## hexagonal dilithium peroxide, -3% (11-20) biaxial strain
PBE results
calculated direct band gap: 2.375 eV
lab value: unstrained LiO (P63/mmc): optical gap = 3.0 eV (powder, 295 K, UV/Vis diffuse reflectance)

## Ti2Cr3Si [#194]
r2SCAN results
bulk modulus: 200 GPa

## Th4IrAs3 [P4/nmm]
r2SCAN results
density: 10.43 g/cm3
cohesive energy per atom: 6.36 eV per atom
DOS at the Fermi level: 0.653 per eV per atom

## Ra2ScSbO6 [#225]
r2SCAN results
ε_inf: 4.31
frequency of the lowest Γ-point optical mode: 103 cm-1
highest optical phonon frequency for q → 0 including the nonanalytic term: 701 cm-1
mean polar phonon frequency: 215 cm-1

## Zn7Mn2O9 [#157], double counting: following, kelvin: 600
PBEsol+DMFT at 600 K, paramagnetic results
PM-state E_gap (DMFT): 1.8 eV
maximum persistent local magnetic moment along one axis in the paramagnetic state (DMFT): 4.8 Bohr magnetons
largest DMFT instantaneous on-site magnetic moment (z component): 4.83 Bohr magnetons

## Zn2SiS4 [#82]
r2SCANh results
E_form: -0.90 eV per atom

## ZrNiAl [#189], wavelength: 633, thickness: 10
r2SCAN results
smallest principal plasma frequency ħω_p: 1.22 eV
R(633 nm): 61 %
quasi-static Q_LSPR (−ε_1/ε_2) at 633 nm: 0.00
lightness in CIE L*a*b* colour space: 80
red–green coordinate a*: 0.00
CIE 1976 colour parameter b*: 2

## Sr3AlN3 [#176]
PBEsol results
lattice parameter a: 7.538 Å
lattice constant c: 5.322 Å
density: 4.209 g/cm3
average nearest-neighbor distance ⟨d_NN⟩: 2.139 Å
shortest nearest-neighbor distance: 1.852 Å

## CsRbSe [I4/m]
r2SCAN+rVV10 results
E_form: -1.20 eV per atom

## ditantalum pentoxide [#65]
PBEsol results
calculated widest band gap in the vicinity of the Fermi level: 2.089 eV
calculated energy separation between the highest filled and lowest empty states: 2.089 eV
lab value: Ta2O5 (phase not stated): band gap = 4.0 eV (n-type)

## LaOsN2 [#123]
PBEsol results
phonon-limited resistivity along the most conductive direction at 300 K: 7.33 uOhm cm
maximum-to-minimum directional resistivity ratio: 6.92
phonon contribution to the electrical resistivity at 77 K (Ziman formula): 1.44 uOhm cm
temperature coefficient of the phonon-limited resistivity at 300 K: 0.404 % per K
Drude relaxation time at 300 K: 12.1 fs
unscreened plasma energy ħω_p calculated with the PBEsol functional: 6.29 eV

## AuGaTe2 [#166], 4 GPa
PBE+D3 results
mean atomic volume: 23.1 Å³/atom